Q: What does r²SCAN give for Zr3VO (Pm-3m)?
A: The largest atomic moment is 1.89 μB, the magnetisation is 0.00 T, the size of the spin polarisation at Fermi level is 0.00 % and the lead of parallel spins over the best other order is -37 meV per magnetic atom.

Q: What does r²SCAN give for HoMnB4 (Pbam) (remark: 4f moments left out)?
A: The largest atomic moment is 2.01 μB, the magnetisation is 0.00 T, the size of the spin polarisation at Fermi level is 0.00 % and the lead of parallel spins over the best other order is -17 meV per magnetic atom.

Q: What does r²SCAN give for BiNiCe (F-43m) (remark: the magnetic order is undecided)?
A: The largest atomic moment is 0.93 μB, the magnetisation is 0.16 T and the lead of parallel spins over the best other order is 1 meV per magnetic atom.

As measured, Fe4Bi2O9 (Pbam) has an ordered moment of 3.52 μB (single crystal, for Fe, 15 K, single-crystal neutron diffraction).
Task: estimate the r2SCAN+U result for Fe₄Bi₂O₉ (Pbam).
Answer: largest atomic moment 3.95 μB, magnetisation 0.00 T and lead of parallel spins over the best other order -190.9 meV per magnetic atom